Measured properties

formula	volume of the unit cell (experimental) [Å³]
CeB2ClO4 (P-1, 16 atoms per cell, diffraction)	212.2
AmO2 (fluorite, Fm-3m, Z = 4, 298 K)	155.3
LaBi (NaCl type, Fm-3m, Z = 4)	284.6
Ti5Si3 (hexagonal, P63/mcm, 16 atoms per cell, reaction product grain in brazed joint, slight oxygen content, electron diffraction)	245.6
RbNbS2O9 (Pnma, Z = 4, diffraction)	779.7
Tl2TeS3 (Pnma, Z = 4, 293 K, diffraction)	657.9
Tl2WCl6 (K2PtCl6 type, Fm-3m, Z = 4)	961.5
C16H22N8O (C2, 94 atoms per cell, 120 K, diffraction)	908.5